1. K2PdP2 (potassium palladium phosphide) in Cmcm: DFT-HSE06 theoretical smallest valence-to-conduction band separation at the same k-point 1.88 eV
2. Mn(BF4)F in I-4: r2SCAN+U+rVV10 theoretical smallest valence-to-conduction band separation at the same k-point 5.22 eV
3. CdSb2O6 in P-31m: DFT-HSE06 theoretical smallest valence-to-conduction band separation at the same k-point 3.98 eV, crystal density 6.47 g/cm3, decomposition energy (negative if stable) -66 meV atom⁻¹
4. BaGe2Cl6 in P-3: DFT-HSE06 theoretical smallest valence-to-conduction band separation at the same k-point 4.76 eV
5. beta-scandium oxyhydroxide: DFT-HSE06 theoretical smallest valence-to-conduction band separation at the same k-point 6.46 eV, crystal density 3.42 g/cm3, decomposition energy (negative if stable) 19 meV atom⁻¹ [lab value: ScO(OH) (orthorhombic, Cmcm): density 3020 kg/m³]
6. tin disulfide in I-42d: DFT-HSE06 theoretical smallest valence-to-conduction band separation at the same k-point 2.79 eV [lab value: SnS2 (P-3m1): smallest direct gap 2.88 eV (optical measurement)]
7. KScO2 (potassium scandium oxide) in Fd-3m: DFT-HSE06 theoretical smallest valence-to-conduction band separation at the same k-point 4.48 eV
8. Tl3IF2 in P-3m1: DFT-r2SCAN theoretical smallest valence-to-conduction band separation at the same k-point 2.32 eV
9. potassium tetratungstate in C2: DFT-HSE06 theoretical smallest valence-to-conduction band separation at the same k-point 4.12 eV, theoretical E_g (with SOC) 3.38 eV
10. neodymium tantalate in P21: DFT-PBEsol (remark: 4f levels left out) theoretical smallest valence-to-conduction band separation at the same k-point 3.49 eV
11. Tl6TaVS8 (thallium tantalum vanadium sulfide) in P-43m: DFT-HSE06 theoretical smallest valence-to-conduction band separation at the same k-point 2.87 eV
12. Li3PH(BH4) in P1: r2SCAN+rVV10 theoretical smallest valence-to-conduction band separation at the same k-point 3.15 eV
13. RbTi2N3 (rubidium titanium nitride) in P-3m1: DFT-HSE06 theoretical smallest valence-to-conduction band separation at the same k-point 2.42 eV
14. K2TiWO6 (potassium titanium tungsten oxide) in P4mm: DFT-HSE06 theoretical smallest valence-to-conduction band separation at the same k-point 2.95 eV, crystal density 4.62 g/cm3, decomposition energy (negative if stable) 56 meV atom⁻¹
15. ZrP2S6 in P42/m: HSE06+D3 theoretical smallest valence-to-conduction band separation at the same k-point 2.84 eV, crystal density 2.84 g/cm3, decomposition energy (negative if stable) -5 meV atom⁻¹
16. AuGaCl4 (gold gallium chloride) in P-42c: DFT-HSE06 theoretical smallest valence-to-conduction band separation at the same k-point 3.56 eV